Within PET-MAD-S 1.6 (machine-learned potential), orthorhombic NbRh in Cmmm is found to have a mean atomic volume of 16 A^3/atom. Measurements on NbRh (P4/mmm) find a volume of 15.38 Å³/atom (diffraction).